Zn5Rh6Ca in Immm
functional: r2SCAN
(ρλ)_max (worst transport axis): 11.8 ×10⁻¹⁶ Ω m²

Ba3Sb2O in Pbam
functional: r2SCAN+rVV10
Ba phonon band center: 86 cm^-1
Sb phonon band center: 92 cm^-1
O phonon band center: 264 cm^-1

Mn2Au(110) on top of Sb(01-15)
functional: r2SCAN+rVV10
work of separation W_sep: 1.11 J/m^2
minimum interfacial distance: 2.63 angstrom
contact potential difference V_CPD: 0.371 eV

BeZnSi2N4 in I-4, V_Zn defect, optimal growth conditions for forming the defect
functional: r2SCAN with HSE06 band edges
E_form at the VBM (q = +4): 3.79 eV
E_form at the VBM (q = +2): 4.54 eV
E_form at the VBM (q = -1): 6.49 eV
E_form at the VBM (q = -2): 8.69 eV

aluminum arsenate (AlAsO4) in Cmmm, temperature: 300
functional: r2SCAN
lattice thermal conductivity κ_L in the c direction at 300 K from the phonon BTE with the r2SCAN functional: 69.33 W/mK

monoclinic AgCNS, (100)-plane biaxial strain: -1%
functional: r2SCAN
calculated bandgap energy: 2.69 eV
expt.: AgCNS (C2/c): band gap = 3.4 eV (powder, nanostructure, diffuse reflectance)

InZn2AgTe4 in I-42m
functional: PBEsol, with the gap widened to HSE06's
ion-clamped dielectric constant (E_g increased to the HSE06 value): 8.4
total (electronic + ionic) dielectric constant with the gap shifted to that of HSE06: 11.0

La3Ag2Sn4 in C2/m
functional: r2SCAN
(ρλ)_max (worst transport axis): 50.9 ×10⁻¹⁶ Ω m²

amorphous B31Ni31Fe30Co8
functional: r2SCAN
remark: a learned potential made the glass
density: 7.600 g/cm³
CN_avg: 11.825
mean bond length: 2.362 angstrom
formation energy: -0.061 eV atom⁻¹

Ga2Ni4ScLa in P-6m2
functional: r2SCAN
C11: 192 GPa
C12: 94.4 GPa
C13: 61.4 GPa
C33: 133 GPa
C44: 22.5 GPa

La2O2Te in I4/mmm
functional: PBE+D3
calculated bandgap energy: 2.08 eV

Ga5Sc4La in P4/mmm
functional: r2SCAN
DOS at the Fermi level: 0.42 per eV per atom

Si(110)–TiSi interface, with segregated Te
functional: r2SCAN with HSE06 band edges
remark: this method failed its lab check
electron injection barrier: 0.26 eV
hole injection barrier: 0.85 eV

C18H20N6O6 in P-1
functional: r2SCAN+rVV10
C 2p orbital occupancy per atom: 2.8
C 2p-band center vs. VBM (occupied states): -4.99 eV
H 1s orbital occupancy per atom: 0.6
H 1s-band center vs. VBM (occupied states): -6.13 eV
O 2p orbital occupancy per atom: 4.5
O 2p-band center vs. VBM (occupied states): -3.19 eV

K2LiIrH6 in P-3m1
functional: PBEsol0+SOC
calculated smallest direct gap: 5.155 eV

InTl4I5 in I4/m
functional: r2SCAN+rVV10 shifted to the HSE06 gap
n_o(589 nm): 2.71
index of refraction for c-polarized light (589 nm): 2.72

MgSiAsP in I212121, Li_Mg defect, optimal growth conditions for forming the defect
functional: r2SCAN with HSE06 band edges
E_form at the VBM (q = +1): 1.45 eV
E_form at the VBM (q = 0): 1.37 eV
E_form at the VBM (q = -1): 1.51 eV

F-43m SiGe(110) on P63/mmc LiO(11-20)
functional: r2SCAN+rVV10
work of separation W_sep: 3.17 J/m^2
minimum interfacial distance: 1.66 angstrom
interface dipole (ID): 2.47 eV

ZnGeSe2 in P3m1, n-type carriers
functional: HSE06 with spin–orbit coupling
Seebeck coefficient S at T = 300 K and doping concentration 1e+18 cm⁻³: -431 uV/K
Seebeck coefficient S at T = 300 K and doping concentration 1e+19 cm⁻³: -240 uV/K
Seebeck coefficient S at T = 300 K and doping concentration 1e+20 cm⁻³: -92 uV/K
Seebeck coefficient S at T = 300 K and doping concentration 1e+21 cm⁻³: -49 uV/K

AuHf3N in Pm-3m
functional: PET-OMat-S (machine-learned potential)
lowest ω_opt(Γ) (< 0 if imaginary): 77.42 cm^-1

MgTeF6 in R-3
functional: r2SCAN
nearest-neighbour Mg–F distance: 1.99 angstrom
nearest-neighbour Te–F distance: 2.08 angstrom

IGZO (InGaZnO4) in P2/m, (V_Ga + Al_Zn) complex, ordered alloy
functional: PBE0
remark: Al_Zn–v_Ga(-2) can rearrange into a lower defect; Al_Zn–v_Ga can rearrange into a lower defect; v_Ga can rearrange into a lower defect
E_bind (positive means attraction) for (Al_Zn-V_Ga)^2- formed from Al_Zn^+ + V_Ga^3-: 1.41 eV

aluminum niobate (AlNbO4) in F-43m, N_O defect, substitution level 1/16
functional: r2SCAN
total spin moment m_s of the cell: 1 μB

RuSbS(11-1) in P21/c
functional: r2SCAN+rVV10
γ_surf: 1.51 J/m^2

NpFe2 in Fd-3m
functional: r2SCAN-L
calculated bandgap energy: 0.00 eV

GeSbTeS glass (atomic ratio Ge:Sb:Te:S = 5:13:76:6)
functional: r2SCAN+rVV10
remark: a learned potential made the glass; this method failed its lab check; its conductivities tend to be low
Allen–Feldman (AF) thermal conductivity at T = 300 K: 0.145 W/mK
thermal diffusivity coefficient at 300 K: 0.126 mm²/s

ordered In0.4Al0.6As0.2P0.8 in R3m
functional: HISS
calculated bandgap energy: 2.24 eV

ordered Hf0.5Ti0.5C in P4/mmm
functional: r2SCAN
remark: metallic, and in good metals electrons carry most of the heat
B/G: 1.30
longitudinal wave speed c_L: 7.41 km/s
transverse wave speed c_T: 4.57 km/s
Debye-averaged speed of sound: 5.04 km/s
Debye characteristic temperature: 667 K
κ_min: 1.8 W/mK

Li2CoGeS4 in Pc
functional: r2SCAN
formation energy from the elements: -0.91 eV atom⁻¹

TbMg(100) on top of BeS(100), lattice match 2
functional: r2SCAN+rVV10
minimum interfacial distance: 2.53 angstrom
interface dipole (ID): -2.76 eV

C2H4CuN8O2 in P-1, (010) surface, ending in NH over N
functional: r2SCAN+rVV10
H surface-atom displacement along the outward normal, referenced to the slab center: 0.04 angstrom
N surface-atom displacement along the outward normal, referenced to the slab center: -0.15 angstrom

m-zirconia, (C_O + Al_Zr) complex
functional: HSE06
remark: the host may rearrange around C_O(+4)
E_bind (positive means attraction) for (Al_Zr-C_O)^3+ formed from Al_Zr^- + C_O^4+: 3.20 eV